First-principles data

scandium trialuminide (111) on Ta-terminated ditantalum nitride (10−11) was studied in r2SCAN+rVV10 (remark: this method failed its lab check), where its work of separation equals 3.81 J/m², its work of adhesion (at most twice the metal's surface energy) equals 3.00 J/m² and its contact angle equals 0 degrees.
Ca₃Al₂O₆ (I4/mmm, #139) (under 6 GPa) was studied in r²SCAN, where its volume equals 11 Å³ per atom. In the lab, Ca3Al2O6 (Pm-3m) at ambient pressure shows a volume of 13.43 Å³/atom (diffraction).
Ti₃Zn₂Sn (P4/mmm, #123) (in the unit cell of Ti₃Zn₂Ga) was studied in r²SCAN, where its lowest optical phonon at the zone centre (negative if imaginary) equals 97.29 cm⁻¹.
C on O's site in BaWO4 (P21/c) (site 4e at 0.22 0.73 0.55) was studied in r2SCAN with HSE06 band edges (remark: further charges may be stable), where its zero phonon line (hole capture at charge +1) equals 2.58 eV, its relaxation energy (hole capture at charge +1) equals 1.22 eV, its mean phonon energy (hole capture at charge +1) equals 69 meV, its emission peak if radiative (hole capture at charge +1) equals 1.36 eV and its emission width at 300 K (hole capture at charge +1) equals 0.73 eV.
Within r2SCAN + SOC, hole transport in SrLuCuS₃ (Cmcm, #63) is found to have a Seebeck coefficient at 600 K (doping 1e+18 per cm³) of 659 μV/K, a Seebeck coefficient at 600 K (doping 1e+19 per cm³) of 462 μV/K, a Seebeck coefficient at 600 K (doping 1e+20 per cm³) of 273 μV/K and a Seebeck coefficient at 600 K (doping 1e+21 per cm³) of 117 μV/K.
Within r2SCAN+D3(BJ), Hg₃SbAs₂P₃ (Cm, #8) is found to have a shear modulus (Hill average) of 14.37 GPa, a Young's modulus (Hill average) of 36.44 GPa, a highest zone-centre vibration of the computed cell of 406.8 cm⁻¹, an energy of mixing from HgAsP and HgSbP in the R3m structure of 2.302 meV/atom, a Poisson's ratio (Hill average) of 0.268 and a longitudinal speed of sound in a polycrystal of 2.567 km/s.
Within r²SCAN, LaPuS₃ (Pnma, #62) is found to have a mean Bader charge (La) of 1.91 e, a mean Bader charge (Pu) of 1.84 e and a mean Bader charge (S) of -1.25 e.
Within r²SCAN, K₂Mg(H₂P₂O₇)₂·2H₂O (P-1, #2) is found to have a gap slope with pressure of 135 meV/GPa, a computed gap slope with log volume of -3.09 eV, a computed least direct gap slope with log volume of -2.68 eV and a hydrostatic bulk modulus of 22.9 GPa.
Within HSE, Hg₃CrO₂F₆ (R-3m, #166) is found to have a computed band gap of 1.1 eV.
Within GGA-PBEsol, CsRbLi2I4 (Imm2) (+1% biaxial strain in the (100) plane) is found to have an energy relative to the unstrained cell of 0.563 meV/atom and a mean in-plane stress, positive in tension of 0.225 GPa.
InRhTeO₆ (P-31c, #163) was studied in r²SCAN, where its electrons per atom (filled shells, In 5s) equals 0.5, its band centre from the valence band top (filled shells, In 5s) equals -6.67 eV, its electrons per atom (filled shells, In 5p) equals 0.7, its band centre from the valence band top (filled shells, In 5p) equals -5.30 eV, its electrons per atom (filled shells, Rh 4d) equals 7.3 and its band centre from the valence band top (filled shells, Rh 4d) equals -2.19 eV.
YbCdSn (P-62m, #189) was studied in r²SCAN, where its field gradient Vzz (Cd) equals -2.89 ×10²¹ V/m² and its field gradient's asymmetry (Cd) equals 0.02.